Measured properties

| compound | conventional cell volume [Å³], measured |
|---|---|
| C2H3O2N4 (Fdd2, 176 atoms per cell, 295 K, diffraction) | 1662 |
| TbH2ClO2 (P21/m, Z = 2, 140 K, diffraction) | 142.5 |